- PdK2Cl2F2 [Cmmm, #65]: r²SCAN crystallographic density D_x 3.17 g cm⁻³, formation energy with respect to competing phases 5 meV atom⁻¹, cohesive energy per atom 3.45 eV atom⁻¹
- rock-salt BaS: GGA-PBE V/N 34.1 Å³ per atom [expt.: volume 32.58 Å³/atom (diffraction)]
- YGaN2 [P3m1], -3% biaxial strain in the (0001) plane, other dimensions held: GLLB-SC (remark: doubtful) direction-averaged hole mass m_h (harmonic mean) 2.890 m_e
- Rb5IO6 [C2/m]: r²SCAN O2 release energy 2.76 eV per molecule, first-step weight loss due to O2 release 9.8 %